r2SCAN with HSE06 band edges run on CaMgP2O7 [P-1], V on Mg's site (remark: further charges may be stable) finished: unpaired electrons (charge +2) = 1, unpaired electrons (charge +1) = 2, unpaired electrons (charge 0) = 3, unpaired electrons (charge -3) = 2
r2SCAN+rVV10 run on (OF₂)(PF₅) [Amm2] finished: formation energy = -1.86 eV/atom
DFT (r2SCAN) run on Ca₆Sb₂ON [Fm3̄m] finished: nearest neighbours (Ca–N) = 2.39 Å, nearest neighbours (Ca–O) = 2.43 Å, nearest neighbours (Ca–Sb) = 3.40 Å
r2SCAN+rVV10 run on SrAg2MgCl6 [R3] finished: volume = 24.5 Å³/atom
LDA (VWN) run on PdAu6In [I4/mmm] finished: calculated band gap = 0.00 eV
DFT (r2SCAN) run on Nd(SO₄)(OH) [P2₁/c] finished: volume = 11.5 Å³/atom [measured: volume = 11.39 Å³/atom (90 K, diffraction)]
DFT (r2SCAN) run on PaRh₂Pt [P4/mmm] finished: volume = 16.8 Å³/atom
DFT (r2SCAN) run on Hf₂V₃Mo [R3̄m] finished: reflectance (450 nm) = 62 %, reflectance (550 nm) = 64 %, reflectance (633 nm) = 60 %, reflectance (650 nm) = 60 %
r2SCAN with HSE06 band edges run on β-Ga₂O₃, Crᵢ center (remark: further charges may be stable) finished: transition level above valence band (+4/+3) = 0.96 eV, transition level below conduction band (+4/+3) = 3.22 eV, transition level above valence band (+3/+1) = 3.67 eV, transition level below conduction band (+3/+1) = 0.51 eV, transition level above valence band (+1/0) = 3.87 eV, transition level below conduction band (+1/0) = 0.31 eV
DFT (r2SCAN) run on K3GdV2O8 [P21/m] finished: mean phonon frequency (K) = 125 cm-1, mean phonon frequency (Gd) = 123 cm-1, mean phonon frequency (V) = 429 cm-1, mean phonon frequency (O) = 402 cm-1
DFT (r2SCAN) run on La3PtO7 [Cmcm] finished: elastic constant (C44) = 36.1 GPa, elastic constant (C55) = 71.0 GPa, elastic constant (C66) = 60.6 GPa
DFT (r2SCAN) run on HoScS₃ [Pnma], for T = 300 K finished: lattice thermal conductivity = 2.0 W/(m K), isotopically pure lattice thermal conductivity = 2.0 W/(m K), lattice thermal conductivity in 100 nm grains = 1.6 W/(m K), lattice thermal diffusivity = 1.1 mm²/s, isochoric heat capacity = 1.79 MJ/(m³ K), heat capacity weighted anharmonic linewidth percent of frequency = 2.7
HSE06 + SOC run on Cu₃NbSeS₃ [R3m], holes finished: Seebeck coefficient at 600 K (doping 1e+18 per cm³) = 653 μV/K, Seebeck coefficient at 600 K (doping 1e+19 per cm³) = 456 μV/K, Seebeck coefficient at 600 K (doping 1e+20 per cm³) = 269 μV/K, Seebeck coefficient at 600 K (doping 1e+21 per cm³) = 118 μV/K
DFT (r2SCAN) run on Zr₆N [P3̄1m] finished: shear modulus = 57 GPa, Young's modulus = 145 GPa
hybrid DFT (HSE06) run on Lu3Ni2Au [P4/mmm] finished: bulk modulus = 96 GPa
DFT (r2SCAN) run on Ti8CN4 [P-4m2], dilute Pd solute finished: heat of solution of Pd = 1.49 eV, heat of solution of Pd at saturation = 2.36 eV, change of volume by one atom of Pd = 1.1 Å³
DFT (PBEsol) run on LaYSeS [R3m] finished: bulk modulus = 87 GPa
DFT (r2SCAN) run on Rb3AcNp2O9 [P-3m1] finished: energy above hull = 23 meV/atom, cohesive energy = 5.59 eV/atom, density = 7.05 g/cm³, formation energy with spin-orbit coupling = -2.952 eV/atom
DFT (r2SCAN) run on AcAsO [Cmcm] finished: absorption of a small sphere in water (400 to 700 nm) = 10 μm²/μm³, absorption of a small sphere in water (700 to 1350 nm) = 4.9 μm²/μm³
DFT (r2SCAN) run on Nb₃NiB₇ [Cmcm] finished: plasma frequency = 3.81 eV, rms Fermi velocity = 3.90 ×10⁵ m/s, resistivity times mean free path = 13.8 ×10⁻¹⁶ Ω m², lowest plasma frequency = 3.59 eV, highest plasma frequency = 3.94 eV, resistivity times mean free path along best axis = 13.1 ×10⁻¹⁶ Ω m²
DFT (r2SCAN) run on FeCoRuAl [F-43m] finished: calculated band gap = 0.00 eV
TPSS run on WNi₃Zn₂ [P4/mmm] finished: density of states within about 0.2 eV of the Fermi level = 0.530 states/eV per atom
DFT (r2SCAN) run on AlHfVO6 [Cm] finished: volume = 10.8 Å³/atom
DFT (r2SCAN) run on YCuAuSi₂ [I4̄m2] finished: wavelength (dip in reflectance) = 530 nm, reflectance (dip in reflectance) = 44 %